DFT results

crystal & space group & system & method & volume [Å³ per atom] & experimental value \\
\hline
Y2CuAg2 & I4/mmm & - & DFT (r2SCAN) & 21 & - \\
chalcopyrite CuGaS2 & - & - & HSE06+D3 & 18 & volume = 18.72 Å³/atom (diffraction) \\
WRePt2 & P4/mmm, tetragonal & - & DFT (PBE) & 15 & - \\
MgSb2O4 & P2_1/c, monoclinic & - & DFT (r2SCAN) & 17 & - \\
Sc3ZrSb2 & I4/mmm & - & DFT (r2SCAN) & 23 & - \\
Tl2HgF8 & Cm & - & DFT (PBEsol) & 13 & - \\
Na3YIBr5 & Fdd2, orthorhombic & - & r²SCAN+rVV10 & 32 & - \\
Nowotny–Juza LiZnAs & - & -3% (001) biaxial strain & DFT-LDA & 16 & - \\